Calculated properties

HSE06 run on cubic Fr2LiPmI6 (space group Fm-3m) (remark: 4f levels left out) finished: calculated E_gap = 3.91 eV
optB88-vdW run on trigonal Li2Nb2Se3S (space group P3m1) (remark: doubtful: it includes the strain energy of another functional's geometry) finished: enthalpy of formation = -1.22 eV atom⁻¹
PBEsol+DMFT at 600 K with a fixed double counting run on hexagonal Ti2MoFe6 (space group P63/mmc) finished: magnetic-ion contribution to the states at the poorer edge of the DMFT gap (0 if there is no gap or a wide band sets it) = 0.00 %
r²SCAN run on rhombohedral cadmium carbodiimide (space group R-3m) finished: cell length a = 3.556 angstrom, cell parameter along the c axis = 14.58 angstrom, mass per unit volume = 4.755 g/cm3, avg. NN distance rNN = 1.517 angstrom, mean interatomic distance between cadmium and its 6 nearest neighbouring atoms = 2.378 angstrom [lab value: a = 3.532, c = 14.555 Å (diffraction)]
HSE06 + spin-orbit coupling run on triclinic InSnSe3 (space group P-1) finished: intrinsic electrical conductivity divided by the relaxation time at room temperature = 89 ×10¹⁸ per Ω m s, intrinsic electrical conductivity divided by the relaxation time at 600 K = 89 ×10¹⁸ per Ω m s, intrinsic electrical conductivity divided by the relaxation time at 900 K = 90 ×10¹⁸ per Ω m s
r²SCAN+SOC run on orthorhombic Ru2N (space group Pnnm) finished: DOS within ~0.4 eV of EF = 0.832 states/eV per atom
r²SCAN run on rhombohedral Mg2Pd3Si2 (space group R3m) finished: shortest Pd–Si bond length = 2.51 angstrom, shortest Mg–Pd bond length = 2.53 angstrom
r²SCAN run on cubic AlAsTe (space group P213) finished: Vzz(Al) = 1.01 ×10²¹ V/m², quadrupole asymmetry parameter for aluminum = 0.00, magnitude of CQ(Al) = 3.57 MHz, highest ν_NQR(Al) = 1.07 MHz, Vzz(As) = 28.9 ×10²¹ V/m², quadrupole asymmetry parameter for arsenic = 0.00
r²SCAN run on BaSr2Mg3 (space group P4/mmm) finished: real part ε1 of the complex permittivity for 633 nm light = -3.2, imaginary permittivity ε″ at 633 nm = 13
r²SCAN run on tetragonal Ag4Au4In (space group I4/mmm) finished: vibrational free energy F_vib at T = 50 K = 15 meV/atom, vibrational free energy F_vib at T = 100 K = 7 meV/atom, vibrational free energy F_vib at T = 200 K = -26 meV/atom, vibrational free energy F_vib at T = 298 K = -70 meV/atom, vibrational free energy F_vib at T = 600 K = -250 meV/atom, vibrational free energy F_vib at T = 1000 K = -550 meV/atom
r²SCAN+rVV10 run on orthorhombic La7SbSe5 (space group Cmcm) finished: shortest La–Se bond length = 2.95 angstrom, shortest La–Sb bond length = 3.19 angstrom
r²SCAN run on monoclinic Co7Zn2 (space group C2/m) finished: volume = 11.3 Å³/atom
r²SCAN run on orthorhombic Y2Ga3 (space group Cmcm) finished: second-order elastic constant C44 = 58.5 GPa, second-order elastic constant C55 = 65.4 GPa, second-order elastic constant C66 = 47.1 GPa
r²SCAN run on tetragonal CoNi4Rh4 (space group I4/mmm) finished: magnitude of CQ(Ni) = 2.29 MHz, highest ν_NQR(Ni) = 1.16 MHz, Vzz(Rh) = -0.26 ×10²¹ V/m², quadrupole asymmetry parameter for rhodium = 0.21
Boltzmann equation in PET-MAD, on a structure that the potential relaxed and DFT didn't run on orthorhombic CaNiPd2O6 (space group Cmmm), temperature: 300 finished: direction-averaged lattice thermal conductivity at room temperature from the phonon BTE with a machine-learning interatomic potential = 29.71 W m⁻¹ K⁻¹, largest principal value of the lattice thermal conductivity tensor at room temperature (machine learning interatomic potential, phonon BTE) = 35.37 W m⁻¹ K⁻¹, Boltzmann-transport lattice thermal conductivity κl along the poorest-conducting direction at room temperature from a machine-learned force field = 24.46 W m⁻¹ K⁻¹, MLIP-based Boltzmann-transport lattice thermal conductivity anisotropy (highest/lowest direction) at room temperature = 1.45, average isotopically pure lattice thermal conductivity at room temperature (BTE, machine-learning potential) = 30.55 W m⁻¹ K⁻¹, average phonon linewidth-to-frequency ratio at room temperature from the Boltzmann transport equation with a machine-learned interatomic potential = 0.91 %
r²SCAN+rVV10 run on tetragonal BaSr2SnN (space group P4/mmm) finished: real part ε1 of the complex permittivity for 633 nm light = 7.4, imaginary permittivity ε″ at 633 nm = 3.2